Simulation summary

According to SevenNet-l3i5 (machine-learned potential), orthorhombic NiPt2Co (space group #47) has a shear modulus (Hill average) of 91.26 GPa, a Young's modulus (Hill average) of 240.6 GPa, a Poisson's ratio (Hill average) of 0.318, a longitudinal speed of sound in a polycrystal of 4.668 km/s, a transverse speed of sound in a polycrystal of 2.411 km/s and an elastic Debye temperature of 338.1 K. According to r2SCAN meta-GGA, CoO2 (space group Pnma) has a magnetic moment of 0.00 μB/atom. According to DFT (PBE), B2 ruthenium monosilicide has a volume of 12.7 Å³/atom. According to r2SCAN+rVV10, monoclinic K2TeI2Cl4 (space group #12) has a lowest optical vibration at Γ of 11 cm⁻¹ and a highest vibration at Γ, with the longitudinal shift of 283 cm⁻¹. At the HSE06 hybrid DFT level, triclinic Be2Ca3F10 (space group #2) shows a calculated least direct gap of 9.43 eV. According to DFT (PBE), rock-salt sodium fluoride (space group #225) has a bulk modulus of 45 GPa. When it is measured, the bulk modulus is 48.5 GPa. According to HSEsol, rhombohedral LaBa3As3 (space group #161) has a calculated band gap of 1.35 eV. According to r2SCAN+rVV10, ZrBrCl2 (space group Pmmn) has a volume of 27.9 Å³/atom. According to r2SCAN+rVV10, K3Au3Bi2 (space group Cmce) has a magnetic moment of 0.00 μB/atom. At the r2SCAN+rVV10 level, Lu2Bi2Hf3S12 (space group C2/m) shows a calculated band gap of a free layer of 1.99 eV. At the r2SCAN meta-GGA level, trigonal CoBaO2 (space group #152) shows a density of 5.73 g/cm³, an energy above competing phases of 12 meV/atom and a cohesive energy of 5.12 eV/atom. According to DFT (PBEsol), CaF2-type Ga2Pt has a bulk modulus of 130 GPa. At the DFT (PBEsol) level, tetragonal GaSc2N3 (space group #139) shows a lattice constant a of 3.121 Å, a lattice constant c of 13.14 Å, a density of 5.233 g/cm³, a mean distance to the nearest neighbour of 2.151 Å, a shortest distance from Sc to its first shell of neighbours of 2.146 Å and a longest distance from Sc to its first shell of neighbours of 2.265 Å. According to r2SCAN meta-GGA, orthorhombic Pd4CoSr (space group #65) has a density of 8.77 g/cm³, an energy above competing phases of 61 meV/atom, a cohesive energy of 4.13 eV/atom and a states at Fermi level of 0.47 per eV per atom. At the r2SCAN meta-GGA level, hexagonal CrTi2B6 (space group #191) shows a shear modulus of 244.3 GPa and a Young's modulus of 553 GPa. According to PET-OMat-S (machine-learned potential), hexagonal close-packed yttrium (+0.5% isotropic strain within the (0001) plane) (remark: without LO-TO splitting) has a highest zone-center phonon of 144 cm-1. At the DFT (PBE) level, La2CuSnO6 (space group R-3) shows a density of states within about 0.2 eV of the Fermi level of 0.299 states/eV per atom, a spin polarisation near the Fermi level of -99.12 % and a largest spin moment on one atom of 0.616 μB. According to DFT-LDA, antifluorite lithium selenide has a volume of 17.0 Å³/atom. In the lab, Li2Se (Fm-3m) shows a volume of 18.05 Å³/atom (diffraction). According to r2SCAN meta-GGA, trigonal Zn2MgAs2 (space group #164) has a density of 5.33 g/cm³, an energy above competing phases of -21 meV/atom and a cohesive energy of 2.51 eV/atom. At the r2SCAN meta-GGA level, IrCu3H6 (space group R-3m) shows a magnetic moment of 0.00 μB/atom. According to r2SCAN, harmonic, hexagonal SrNaBrCl2 (space group #186) has a lowest optical phonon at Γ (negative if imaginary) by r2SCAN of 32 cm⁻¹, a highest phonon at Γ without the LO shift by r2SCAN of 247 cm⁻¹, a lowest phonon among the waves that double the cell (negative if imaginary) by r2SCAN of 20 cm⁻¹ and a top of the phonon spectrum by r2SCAN of 248 cm⁻¹. According to DFT (PBEsol), C54-titanium disilicide has a density of states within about 0.2 eV of the Fermi level of 0.363 states/eV per atom, a Drude plasma energy (mean over directions) of 5.144 eV and a resistivity times mean free path, ρλ (mean over directions) of 12.24 10⁻¹⁶ Ω m². In experiments on it, the plasma energy is 4.2 eV (optical). According to MS2, tetragonal Ge3Si (space group #115) (+4.5% strain applied along the [001] axis) has an energy relative to the unstrained cell of 15.37 meV/atom and a uniaxial stress, positive in tension of 5.129 GPa. According to HSE06 hybrid DFT, orthorhombic LiRb2PO4 (space group #36) has a calculated least direct gap of 6.37 eV.